Calculated properties

hcp Mg (P63/mmc) was studied in EAM (force field), where its lowest optical phonon at the zone centre (negative if imaginary) equals 112.8 cm⁻¹. Within r2SCAN+rVV10, Zr2PTe2 (P-3m1, no. 164) is found to have a formation energy of -1.28 eV/atom. O3-NaCrO2 was studied in r2SCAN+rVV10, where its magnetic moment equals 0.00 μB/atom. Within PET-OMat-S+D3(BJ) (machine-learned potential), ordered AlP0.5As0.5 (P3m1, no. 156) (-1.2% biaxial strain in the (11-20) plane) is found to have a mean lattice thermal conductivity at 300 K of 44.73 W/(m K), a lattice thermal conductivity across the c axis at 300 K of 49.22 W/(m K), a lattice thermal conductivity along the c axis at 300 K of 35.75 W/(m K) and a mean lattice thermal conductivity at 300 K with a single isotope of each element of 44.73 W/(m K). K3CuO4 (Immm, no. 71) was studied in r2SCAN, where its formation energy equals -1.03 eV/atom. zincblende CuBr was studied in PBEsol, where its density equals 5.456 g/cm³, its mean distance to the nearest neighbour equals 2.420 Å, its lattice constant a equals 5.590 Å and its shortest distance from Cu to another atom equals 2.420 Å. Experiment gives it a density of 5.05 g/cm³ and a = 5.695 Å (experimental value quoted from Hull and Keen). Th3CoBe3Si2 (P-62m, no. 189) was studied in the learned potential PET-OMATPES, at its own relaxed structure and not DFT's, where its volume in a learned potential, at its own relaxed structure equals 18.93 Å³ per atom, its formation energy in a learned potential, at its own relaxed structures equals -0.280 eV per atom and its energy above rivals in a learned potential, at its own relaxed structures equals 245 meV per atom. Within GFN1-xTB (tight binding), cubic InP (F-43m, no. 216) (+1.5% biaxial strain in the (111) plane, other dimensions held) is found to have an energy relative to the unstrained cell of 5.682 meV/atom and a mean in-plane stress, positive in tension of 2.200 GPa.